First-principles data

| Crystal | Space group | System | experimental value | Method | Remark | Result |
|---|---|---|---|---|---|---|
| Cs2SrMgI6 | No. 225 | - | - | r2SCAN+rVV10 | - | mean electron mass 0.35 electron masses |
| Ti2GaN | P63/mmc | - | - | r2SCAN meta-GGA | - | states at the Fermi level per eV per atom of its element (Ti 3d) 0.70; states at the Fermi level per eV per atom of its element (Ga 4s) 0.007; states at the Fermi level per eV per atom of its element (Ga 4p) 0.14; states at the Fermi level per eV per atom of its element (N 2p) 0.033 |
| ZnCd2O3 | No. 36 | - | - | HSE06 hybrid DFT | - | calculated band gap 1.42 eV |
| LuGaAl2O6 | No. 160 | - | - | r2SCAN meta-GGA | - | mean electron mass 0.40 electron masses |
| Gd2Pd2In | No. 127 | - | - | r2SCAN meta-GGA | - | net moment 0.00 μB per atom |
| Cs2Pt(NO3)5 | No. 154 | - | - | r2SCAN meta-GGA | - | site moments (Pt) 0.50 μB |
| Cu3BO3 | No. 12 | - | - | r2SCAN+rVV10 | - | volume 13.5 Å³ per atom |
| ordered AgAlSe1.5S0.5 | No. 5 | Al-site vacancy (VAl), optimal growth conditions for forming the defect | - | r2SCAN with HSE06 band edges | - | formation energy with Fermi level at valence band top (charge +2) 1.77 eV; formation energy with Fermi level at valence band top (charge 0) 2.40 eV; formation energy with Fermi level at valence band top (charge -1) 3.42 eV; formation energy with Fermi level at valence band top (charge -2) 4.65 eV; formation energy with Fermi level at valence band top (charge -3) 6.43 eV |
| SrCa2Ag6 | No. 191 | - | - | r2SCAN meta-GGA | - | width of hyperbolic range 0.11 eV; mean interband ε2 from 800 to 2500 nm 15 |
| Bi4InTe7 | P-3m1 | - | - | r2SCAN+rVV10 | - | width of hyperbolic range 0.00 eV; mean interband ε2 from 800 to 2500 nm 19 |
| Mo3InS3 | No. 176 | neutral In self-interstitial (In_{i}), supercell size: 28 atoms, reference: pure elements | - | DFT (PBEsol) | - | defect formation energy 1.37 eV |
| ScRh2B2 | No. 139 | - | - | r2SCAN meta-GGA | - | states at the Fermi level per eV per atom of its element (Sc 3d) 0.60; states at the Fermi level per eV per atom of its element (Rh 4d) 0.25; states at the Fermi level per eV per atom of its element (B 2p) 0.23 |
| Ba6Pt2Au | No. 162 | - | - | r2SCAN+rVV10 | - | elastic constant (C11) 34.0 GPa; elastic constant (C12) 11.1 GPa; elastic constant (C13) 8.1 GPa; elastic constant (C33) 20.5 GPa; elastic constant (C44) 3.5 GPa; elastic constant (C15) 2.8 GPa |
| Cs2H6TeO6Cl2 | No. 14 | - | - | r2SCAN meta-GGA | - | electrons per atom (filled shells, Cs 5p) 6.0; band centre from the valence band top (filled shells, Cs 5p) -5.61 eV; electrons per atom (filled shells, H 1s) 0.3; band centre from the valence band top (filled shells, H 1s) -5.74 eV; electrons per atom (filled shells, Te 5s) 0.8; band centre from the valence band top (filled shells, Te 5s) -10.45 eV |
| junction between Zn0.8125Mg0.1875Se and In0.125Al0.25Ga0.625As, coherently strained to (110)-oriented Ge | - | - | - | HSE06 + SOC | this method failed a lab check: barrier for electrons | electron barrier from the first layer into the second 0.0333 eV |
| Ca4InSnP2 | No. 38 | - | - | r2SCAN+rVV10 | - | field gradient Vzz (In) -4.35 ×10²¹ V/m²; field gradient's asymmetry (In) 0.74; quadrupole coupling size (In) 81.3 MHz; highest NQR line (In) 12.9 MHz; field gradient Vzz (Sn) 11.0 ×10²¹ V/m²; field gradient's asymmetry (Sn) 0.30 |
| BaCuSb2Te4 | No. 63 | - | - | r2SCAN+rVV10 | - | states at the Fermi level per eV per atom of its element (Ba 5d) 0.085; states at the Fermi level per eV per atom of its element (Cu 3d) 0.013; states at the Fermi level per eV per atom of its element (Sb 5s) 0.010; states at the Fermi level per eV per atom of its element (Sb 5p) 0.43; states at the Fermi level per eV per atom of its element (Te 5s) 0.016; states at the Fermi level per eV per atom of its element (Te 5p) 0.099 |
| C12H19Cl3O3Si2 | No. 2 | - | - | r2SCAN+rVV10 shifted to the HSE06 gap | - | onset of direct absorption at 1 per μm 4.97 eV; calculated onset above band gap 0.04 eV; onset of direct absorption at 10 per μm 5.08 eV; direct absorption at 589 nm 0.00 per μm; efficiency of an ideal solar cell 0.5 μm thick by direct absorption 0.0 % |
| CdGeN2 | I-42d | at 600 K | - | r2SCAN meta-GGA | - | median free path (heat carriers) 160 nm; median speed (heat carriers) 3.3 km/s; median lifetime (heat carriers) 35 ps |
| HfGe | No. 63 | - | HfGe (Pnma): band gap = 0 eV (metallic, no gap) | HSE06 hybrid DFT | - | calculated band gap 0.00 eV |
| Sr2MgGa4Al3 | No. 115 | - | - | r2SCAN meta-GGA | - | density 4.26 g/cm³ |
| Sr2N | No. 166 | - | - | r2SCAN meta-GGA | - | density of states within about 0.2 eV of the Fermi level 0.292 states/eV per atom; mean Fermi velocity 5.089 10⁵ m/s |
| hexagonal Mn3Ge | - | - | - | HSE06 hybrid DFT | - | lowest optical phonon at the zone centre (negative if imaginary) 92.44 cm⁻¹ |
| R-3m GeSb2Te4 (0001)/F-43m ZnTe (111)B interface | - | - | - | r2SCAN+rVV10 | - | work of separation 0.384 J/m²; shortest distance across 2.69 Å; interface dipole -1.28 eV |
| Hf2CoIn | No. 123 | FM spin arrangement | - | HISS | - | net moment 0.32 μB per atom |
| (0001) Bi2In2Se5 surface | No. 164 | terminated by Se over Bi | - | r2SCAN+rVV10 | - | surface energy 0.15 J/m² |
| Sc2CuGa | No. 225 | - | - | r2SCAN meta-GGA | - | permittivity at 633 nm (ε1) 1.8; permittivity at 633 nm (ε2) 15 |
| Mo3SeBr7 | No. 156 | - | - | r2SCAN+U+rVV10 | - | energy above hull 11 meV/atom; density 4.98 g/cm³ |
| BaSrCd2F8 | I-4 | - | - | r2SCAN meta-GGA | - | mean electron mass 0.56 electron masses |
| ZrZnCu | No. 187 | lattice fixed to that of ZrAuCu | - | DFT (PBEsol) | - | density of states within about 0.2 eV of the Fermi level 0.609 states/eV per atom; mean Fermi velocity 4.131 10⁵ m/s; Drude plasma energy (mean over directions) 4.519 eV; Drude plasma energy (in the basal plane) 2.845 eV; Drude plasma energy (along c) 6.713 eV; resistivity times mean free path, ρλ (mean over directions) 11.85 10⁻¹⁶ Ω m² |
| WMoO6 | R3m | - | - | r2SCAN meta-GGA | - | mean electron mass 0.84 electron masses |
| Cs2UBr6Cl | R-3 | - | - | r2SCAN+U | - | sizes of spin moments (with spin-orbit coupling, U) 1.19 μB; net spin moment (with spin-orbit coupling) 0.94 μB per formula unit |